Simulation summary

Within r²SCAN, KBa4B3N6 (Im-3m) is found to have a r2SCAN gap without SOC of 2.48 eV. Within r²SCAN, Pb3Se2S (Immm) is found to have a r2SCAN gap without SOC of 0.60 eV. Rb2CeU3O12 (R-3m) was studied in r²SCAN, where its r2SCAN gap without SOC equals 2.08 eV. Within r²SCAN, AgF2 (I4/mcm) is found to have a r2SCAN gap without SOC of 0.18 eV. In the lab, AgF2 (alpha-AgF2, Pbca) shows a band gap of 2.2 eV (ceramic, spectroscopic ellipsometry). TiSnGeO6 (P-31c) was studied in r²SCAN, where its r2SCAN gap without SOC equals 2.92 eV. Rb2(HTe)(SeH) (Pm) was studied in r²SCAN, where its r2SCAN gap without SOC equals 3.06 eV. BaPdMoO6 (P312) was studied in r²SCAN, where its r2SCAN gap without SOC equals 1.68 eV. Within r²SCAN, C7H5BrN2S (P-1) is found to have a r2SCAN gap without SOC of 3.78 eV.